Calculated properties

According to HSE06+D3, Tl<sub>4</sub>I<sub>3</sub>Br in Pm-3m has an atomic volume of 39.5 Å3/atom.
At the PBE level, YTiSeS in P6<sub>3</sub>mc shows a magnetic moment per atom of 0.00 Bohr magnetons per atom.
At the r2SCAN+rVV10 level, Hf2TeO6 in C2/c shows an atomic volume of 12.5 Å3/atom.
At the PBE+D3(BJ) level, a sheet of HfVS4 in P2/m (1 layer) shows an energy of cleavage of 0.50 J m-2.
According to r2SCAN, rhombohedral ZnIn<sub>2</sub>S<sub>4</sub> has an atomic volume of 23.2 Å3/atom. When it is measured, the volume is 22.65 Å³/atom (diffraction).
At the anisotropic Eliashberg theory in r2SCAN level, Hf<sub>3</sub>Ir<sub>3</sub>GeSi<sub>2</sub> in P-62m shows an anisotropic Migdal–Eliashberg critical temperature T<sub>c</sub> calculated with r²SCAN of 2.3 K.
According to r2SCAN, AgPo<sub>2</sub> in Pa-3 has a volumetric mass density of 9.35 g cm⁻³, a signed distance to the hull of all other phases (positive above) of 66 meV per atom, an atomisation energy per atom of 2.36 eV per atom and a density of states at the Fermi level of 0.64 per eV per atom.
According to PBE, LiF in Fm-3m (+1.5% uniaxial strain along [001], other dimensions held) has a calculated band gap E<sub>g</sub> of 8.54 eV. Measurements on unstrained LiF (Fm-3m) find a band gap of 13.6 eV (direct, at zone centre).
At the r2SCAN level, B<sub>2</sub>CN in P-4m2 shows a volumetric mass density of 3.15 g cm⁻³ and a density of states at the Fermi level of 0.14 per eV per atom.
At the PBE level, HfSiSe<sub>4</sub> in I4<sub>1</sub>/amd shows a CBM effective mass of 0.20 m₀.
At the PBE level, ZrPdAuSi<sub>2</sub> in I-4m2 shows an E<sub>form</sub> of -0.56 eV per atom.
At the r2SCAN+rVV10 level, PbGeTe2 in R3m shows an atomic volume of 30.6 Å3/atom.